First-principles data

compound & symmetry & case & lab value & method & volume [Å³/atom] \\
\hline
Sc$_2$RuSi$_2$ & C2/m, No. 12 & - & - & r2SCAN+rVV10 & 17.0 \\
Zr5Sn3Ge & P63/mcm & - & - & r2SCAN meta-GGA & 21.5 \\
Li$_5$Cr$_3$O$_8$ & P4$_3$2$_1$2, No. 96 & - & - & r2SCAN+U & 8.4 \\
Hf$_2$CN & R-3m, No. 166 & - & - & DFT (PBEsol) & 11.8 \\
ScAl$_3$O$_3$N$_2$ & R3m, No. 160 & - & - & r2SCAN meta-GGA & 10.4 \\
rock-salt magnesium selenide & - & P = 6 GPa & - & DFT (PBEsol) & 18.7 \\
rock-salt cadmium oxide & - & under biaxial strain of -0.75% in the (111) plane & unstrained CdO (Fm-3m): volume = 12.95 Å³/atom (diffraction) & SevenNet-0 (machine-learned potential) & 13.6 \\
Ba$_4$ZnN$_3$F & I4mm, No. 107 & - & - & r2SCAN+rVV10 & 22.1 \\
monoclinic tantalum ditelluride & C2/m, No. 12 & - & volume = 26.32 Å³/atom (diffraction) & DFT (PBEsol) & 25.3 \\
Al$_3$Sb$_2$As & I-4m2, No. 119 & - & - & PET-MAD-S 1.6 (machine-learned potential) & 27.2 \\
vacancy-ordered double perovskite rubidium hexachlorostannate & - & -3% uniaxial strain parallel to [110] & unstrained Rb2SnCl6 (Fm-3m): volume = 28.94 Å³/atom (diffraction) & r2SCAN meta-GGA & 28.9 \\
cubic Laves phase ScNi$_2$ & - & - & volume = 13.72 Å³/atom (diffraction) & DFT (PBE) & 13.8 \\
aluminogermanate sodalite Li$_4$Al$_3$Ge$_3$O$_{12}$I & - & - & - & r2SCAN meta-GGA & 14.4 \\
rutile-type silica & - & P = 4 GPa & SiO2 (P42/mnm) at ambient pressure: volume = 7.75 Å³/atom (diffraction) & PET-OMat-S+D3(BJ) (machine-learned potential) & 7.8 \\
NaAlSn2 & P212121 & - & - & DFT (PBE) & 28.1 \\
tetragonal silver iodide & - & - & AgI (P6mm): volume = 34.45 Å³/atom (diffraction) & HSE06+D3 & 29.3 \\
rock-salt SnSe & Fm-3m & - & volume = 27.27 Å³/atom (diffraction) & DFT-LDA & 25.7 \\
Cr2BrCl2F & Pm & - & - & r2SCAN+rVV10 & 22.3 \\
WSi & P-6m2, No. 187 & - & - & AM05 & 14.6 \\
Tl$_2$MnO$_3$ & P2$_1$/m, No. 11 & - & - & r2SCAN+U & 19.8 \\
BaTiWO6 & P312 & - & - & HSE06 hybrid DFT & 14.8 \\
Ta2NbCN2 & P3m1 & - & - & DFT (PBE) & 11.2 \\
ZnBeF$_4$ (zinc tetrafluoroberyllate) & I4$_1$/a, No. 88 & - & - & r2SCAN+rVV10 & 9.2 \\
Pr2Ru3Rh3B4 & P6/mmm & - & - & r2SCAN+rVV10 & 13.4 \\
ZnBeB$_2$O$_5$ & P2$_1$/c, No. 14 & - & - & r2SCAN meta-GGA & 9.9 \\
Mo3Ni & Pm-3m & - & - & MACE-MPA-0 (machine-learned potential) & 14.4 \\
rutile osmium dioxide & - & under biaxial strain of -3% in the (110) plane & unstrained OsO2 (P42/mnm): volume = 10.75 Å³/atom (diffraction) & DFT (PBEsol) & 10.1 \\
Nb$_2$In$_7$C & R-3m, No. 166 & - & - & DFT (PBEsol) & 21.5 \\
RhNiAl$_2$ & P4/mmm, No. 123 & - & - & PET-OMAD-S (machine-learned potential) & 12.5 \\
Tl$_3$TiTe$_5$ & P6$_3$/mcm, No. 193 & - & - & r2SCAN+rVV10 & 31.2 \\
RuOsB$_2$ & Imm2, No. 44 & - & - & r2SCAN meta-GGA & 10.2 \\
AgRhS$_2$ & Fd-3m, No. 227 & - & - & r2SCAN meta-GGA & 16.9 \\